First-principles data

BaSrZnMoO6 in F-43m by SevenNet-0 (machine-learned potential) → lowest optical phonon at the zone centre (negative if imaginary) -94.44 cm⁻¹
Fe-Co-Pd compound Fe2CoPd9 in P4/mmm, #123 by r2SCAN + spin-orbit coupling → spin magnetisation 0.82 T
lead strontium sulfide (Pb2SrS3) in P-3m1, #164, keeping the Ba2SrS3 lattice by DFT-HSE06 → calculated smallest direct gap 1.986 eV
InClF2 in P42/mnm, #136 by DFT-r2SCAN → distance to the next valence band 0.00 eV
cubic Laves phase YRh2 by DFT-r2SCAN → volume 17.6 Å³ per atom [measured: volume 17.49 Å³/atom (diffraction)]
Nb-V-W compound NbVW in P-3m1, #164 by DFT-r2SCAN → density of states within about 0.2 eV of the Fermi level 1.107 states/eV per atom
calcium manganese nitride (Ca6MnN5) in P63/mcm, #193, at a temperature of 300 K by DFT-r2SCAN → lattice thermal conductivity 5.1 W/(m K), isotopically pure lattice thermal conductivity 5.2 W/(m K), lattice thermal conductivity in 100 nm grains 3.6 W/(m K), lattice thermal diffusivity 2.5 mm²/s, isochoric heat capacity 2.03 MJ/(m³ K), heat capacity weighted anharmonic linewidth percent of frequency 2.1
Mn8B3C in P422, #89 by OFR2 → volume 8.5 Å³ per atom
LaBr2 (lanthanum(II) bromide) in R3m, #160, (0001) plane strained biaxially by +1.2% by HSE06+D3(BJ) → volume 32.2 Å³ per atom [measured: unstrained LaBr2 (P63/mmc): volume 33.71 Å³/atom (diffraction)]
YSb3O9 in Cmcm, #63 by DFT-r2SCAN → bulk modulus 152 GPa
rubidium chromium vanadium oxide (Rb3CrV2O8) in P-3m1, #164 by DFT-HSE06 → calculated least direct gap 4.28 eV
Na2Ge3P3 in C2/m, #12, S substituting for P, Wyckoff 4i, x = 0.25, y = 0, z = 0.8, growth conditions giving the defect its lowest formation energy by r2SCAN with HSE06 band edges (remark: further charges may be stable) → formation energy with Fermi level at valence band top (charge +1) 0.24 eV